Computed values

- monoclinic wolframite-type CuWO4 (space group P2/c, monoclinic), ε_biax = +2% in the (010) plane: PET-OMat-S (machine-learned potential) (remark: not the ground state; without LO-TO splitting) highest Γ-point phonon frequency 855 cm⁻¹ [observed: unstrained CuWO4 (P-1): highest zone-centre phonon = 906 cm⁻¹ (single crystal, Raman scattering)]
- Bi4Te4SeS (space group P2/m, monoclinic): MACE-MPA-0+D3(BJ) (machine-learned potential) (remark: without LO-TO splitting) highest Γ-point phonon frequency 197 cm⁻¹
- 1:2 ordered perovskite Ba3CaTa2O9: r²SCAN (remark: without LO-TO splitting) highest Γ-point phonon frequency 827 cm⁻¹
- TaW3Nb2 (space group Cmm2, orthorhombic): PET-MAD-S 1.6 (machine-learned potential) (remark: without LO-TO splitting) highest Γ-point phonon frequency 188 cm⁻¹